## WPt12Ga3 (P4/mmm)
DFT (r2SCAN) results
shear modulus: 82.7 GPa
Young's modulus: 223 GPa
Poisson ratio: 0.35
density: 18.8 g/cm³
hydrostatic bulk modulus: 242 GPa
universal anisotropy index: 0.15

## Sc5Cu (C2/m)
DFT (r2SCAN) results
shear modulus: 35.8 GPa
Young's modulus: 89.7 GPa
Poisson ratio: 0.25
density: 3.56 g/cm³
hydrostatic bulk modulus: 60.7 GPa
universal anisotropy index: 0.21

## C14H14MnN2O5S2 (C2/c)
r²SCAN+rVV10 results
shear modulus: 7.4 GPa
Young's modulus: 19.7 GPa
Poisson ratio: 0.32
density: 1.78 g/cm³
hydrostatic bulk modulus: 17.6 GPa
universal anisotropy index: 2.5

## Mn2YB2 (I4/mmm, tetragonal)
DFT (r2SCAN) results
shear modulus: 107 GPa
Young's modulus: 248 GPa
Poisson ratio: 0.16
density: 5.88 g/cm³
hydrostatic bulk modulus: 122 GPa
universal anisotropy index: 0.63

## Sc4ZrO (C2/m)
DFT (r2SCAN) results
shear modulus: 37 GPa
Young's modulus: 97 GPa

## ThCrBaN4 (P21/m, monoclinic)
DFT (r2SCAN) results
shear modulus: 24.8 GPa
Young's modulus: 67.0 GPa
Poisson ratio: 0.35
density: 6.65 g/cm³
hydrostatic bulk modulus: 71.8 GPa
universal anisotropy index: 3.5

## NiPtC6N6 (Fm-3m, cubic)
DFT (r2SCAN) results
shear modulus: 18.4 GPa
Young's modulus: 50.2 GPa
Poisson ratio: 0.37
density: 2.42 g/cm³
hydrostatic bulk modulus: 62.7 GPa
universal anisotropy index: 8.4

## CrAlPt2O8 (Immm, orthorhombic)
DFT (r2SCAN) results
shear modulus: 110 GPa
Young's modulus: 287 GPa
Poisson ratio: 0.31
density: 8.27 g/cm³
hydrostatic bulk modulus: 249 GPa
universal anisotropy index: 3.1

## GaCuPdIr (F-43m, cubic)
DFT (r2SCAN) results
shear modulus: 70.8 GPa
Young's modulus: 191 GPa
Poisson ratio: 0.35
density: 13.3 g/cm³
hydrostatic bulk modulus: 215 GPa
universal anisotropy index: 1.5

## Ge3Se2S (P-3m1, trigonal)
r²SCAN+rVV10 results
shear modulus: 21 GPa
Young's modulus: 52 GPa

## MgCr3S3O24Se3 (P1, triclinic)
r²SCAN+U results
shear modulus: 35.7 GPa
Young's modulus: 88.1 GPa
Poisson ratio: 0.24
density: 3.33 g/cm³
hydrostatic bulk modulus: 55.1 GPa
universal anisotropy index: 0.40

## tolovkite (IrSbS)
DFT (r2SCAN) results
shear modulus: 97.0 GPa
Young's modulus: 240 GPa
Poisson ratio: 0.24
density: 10.3 g/cm³
hydrostatic bulk modulus: 151 GPa
universal anisotropy index: 0.20
measured: density = 10.45 g/cm³ (pyrite type, 298 K, ordered, X-ray density)

## Ir2Zr3Dy (Fd-3m, cubic)
DFT (r2SCAN) results
shear modulus: 32 GPa
Young's modulus: 87 GPa

## ZnY6Si2 (Immm, orthorhombic)
DFT (r2SCAN) results
shear modulus: 42.7 GPa
Young's modulus: 104 GPa
Poisson ratio: 0.21
density: 4.67 g/cm³
hydrostatic bulk modulus: 60.4 GPa
universal anisotropy index: 0.07

## SnIn7O12 (R-3, rhombohedral)
DFT (r2SCAN) results
shear modulus: 62 GPa
Young's modulus: 167 GPa

## Nb2Se (P4/nmm)
r²SCAN+rVV10 results
shear modulus: 46.9 GPa
Young's modulus: 118 GPa
Poisson ratio: 0.26
density: 7.71 g/cm³
hydrostatic bulk modulus: 63.6 GPa
universal anisotropy index: 2.9

## defect pyrochlore SnPbO3
DFT (r2SCAN) results
shear modulus: 58.2 GPa
Young's modulus: 153 GPa
Poisson ratio: 0.31
density: 8.29 g/cm³
hydrostatic bulk modulus: 137 GPa
universal anisotropy index: 0.04
measured: SnPbO3 (phase not stated): density = 8.1 g/cm³

## CaGeSeO6 (P-31c, trigonal)
DFT (r2SCAN) results
shear modulus: 69.1 GPa
Young's modulus: 176 GPa
Poisson ratio: 0.27
density: 4.58 g/cm³
hydrostatic bulk modulus: 118 GPa
universal anisotropy index: 1.1

## AlCdAsSe (Pmm2, orthorhombic)
r²SCAN+rVV10 results
shear modulus: 25 GPa
Young's modulus: 67 GPa

## AuMoTaTi (P4/nmm, tetragonal)
DFT (r2SCAN) results
shear modulus: 55.3 GPa
Young's modulus: 152 GPa

## GaRu3Sc4 (R-3m, rhombohedral)
r²SCAN+rVV10 results
shear modulus: 54 GPa
Young's modulus: 143 GPa

## BaSn2S5 (Pccn)
r²SCAN+rVV10 results
shear modulus: 20.9 GPa
Young's modulus: 53.4 GPa
Poisson ratio: 0.28
density: 4.39 g/cm³
hydrostatic bulk modulus: 37.4 GPa
universal anisotropy index: 1.0
measured: BaSn2S5 (orthorhombic): density = 4.407 g/cm³ (single crystal, X-ray diffraction)

## C2H3O7PU (P21/c, monoclinic)
r²SCAN+rVV10 results
shear modulus: 22.5 GPa
Young's modulus: 56.0 GPa
Poisson ratio: 0.24
density: 4.20 g/cm³
hydrostatic bulk modulus: 25.6 GPa
universal anisotropy index: 3.1

## Sn3InLa12 (P4/mmm, tetragonal)
DFT (r2SCAN) results
shear modulus: 24.6 GPa
Young's modulus: 61.1 GPa
Poisson ratio: 0.24
density: 6.86 g/cm³
hydrostatic bulk modulus: 39.5 GPa
universal anisotropy index: 0.32

## Li2C6H4O8S2·2H2O (P-1, triclinic)
r²SCAN+rVV10 results
shear modulus: 14.1 GPa
Young's modulus: 36.3 GPa
Poisson ratio: 0.29
density: 1.97 g/cm³
hydrostatic bulk modulus: 24.9 GPa
universal anisotropy index: 4.7

## CsHfZrTi4GaSi9Te2 (Pmm2)
r²SCAN+rVV10 results
shear modulus: 75 GPa
Young's modulus: 178 GPa

## MnFeCoGe (F-43m)
DFT (r2SCAN) results
shear modulus: 96 GPa

## Hf6RuSn2 (P-62m)
DFT (r2SCAN) results
shear modulus: 58.8 GPa
Young's modulus: 153 GPa
Poisson ratio: 0.30
density: 12.3 g/cm³
hydrostatic bulk modulus: 127 GPa
universal anisotropy index: 0.61

## Nb3AsSe3 (P63/m, hexagonal)
DFT (r2SCAN) results
shear modulus: 49.2 GPa
Young's modulus: 124 GPa
Poisson ratio: 0.26
density: 6.44 g/cm³
hydrostatic bulk modulus: 83.4 GPa
universal anisotropy index: 0.43

## Ac2(CN2)S2 (C2/m)
DFT (r2SCAN) results
shear modulus: 27.5 GPa
Young's modulus: 73.0 GPa
Poisson ratio: 0.33
density: 5.94 g/cm³
hydrostatic bulk modulus: 67.6 GPa
universal anisotropy index: 0.94

## PdLa2O5 (I4/m, tetragonal)
DFT (r2SCAN) results
shear modulus: 53.5 GPa
Young's modulus: 141 GPa
Poisson ratio: 0.32
density: 6.39 g/cm³
hydrostatic bulk modulus: 125 GPa
universal anisotropy index: 0.38

## cubic MnSrO3
r²SCAN+U results
shear modulus: 129 GPa
Young's modulus: 314 GPa
Poisson ratio: 0.22
density: 5.78 g/cm³
hydrostatic bulk modulus: 189 GPa
universal anisotropy index: 0.03
measured: MnSrO3 (4-layer polytype, P63/mmc): bulk modulus = 115.6 GPa (powder, synchrotron XRD in diamond anvil cell)